DFT results

With r2SCAN+rVV10, we obtain for As2 K1 Sn2 [P6₃/mmc, No. 194] a mean atomic volume of 28.0 Å³ per atom.
Calculations on RuP6S2 [C2/m] with DFT-r2SCAN yield a mean atomic volume of 18.0 Å³ per atom.
With DFT-PBEsol, we obtain for C2 Si1 Zr1 [R3m, No. 160] (uniaxial strain ∥ [0001]: +1.5%) a mean atomic volume of 13.3 Å³ per atom.
With r2SCAN+U, we obtain for K5Co2F12 [C2/m] a mean atomic volume of 15.8 Å³ per atom.
With DFT-PBEsol, we obtain for Au1 P3 Zn1 [C2/m, No. 12] a mean atomic volume of 17.9 Å³ per atom.
With GFN1-xTB (tight binding), we obtain for bromargyrite (silver(I) bromide) (at 4 gigapascals) a mean atomic volume of 23.6 Å³ per atom. In the lab, AgBr (Fm-3m) at ambient pressure shows a volume of 24.04 Å³/atom (diffraction).
With PET-OMAD-S (machine-learned potential), we obtain for K1 S2 Y1 [R3̄m, No. 166] a mean atomic volume of 25.0 Å³ per atom. Experiment gives it a volume of 25.54 Å³/atom (293 K, diffraction).
With DFT-PBEsol, we obtain for TiH₂ (titanium dihydride) [P4₂/mnm, No. 136] a mean atomic volume of 7.8 Å³ per atom. Experiment gives TiH2 (Fm-3m) a volume of 7.42 Å³/atom (diffraction).
Calculations on C1 Nb2 Pb1 [P3̄m1, No. 164] with DFT-r2SCAN yield a mean atomic volume of 18.0 Å³ per atom.
With r2SCAN+U, we obtain for Co2 F10 Mn3 [C2/m, No. 12] a mean atomic volume of 12.5 Å³ per atom.
Calculations on AlAs (aluminum arsenide) (-0.75% (001) biaxial strain) with MACE-MPA-0 (machine-learned potential) yield a mean atomic volume of 23.2 Å³ per atom. Measurements on unstrained AlAs (F-43m) find a volume of 22.67 Å³/atom (diffraction).
Calculations on ordered Hf₀.₇₅Zr₀.₂₅N [P4/mmm, No. 123] with PET-OMAD-S (machine-learned potential) yield a mean atomic volume of 11.5 Å³ per atom.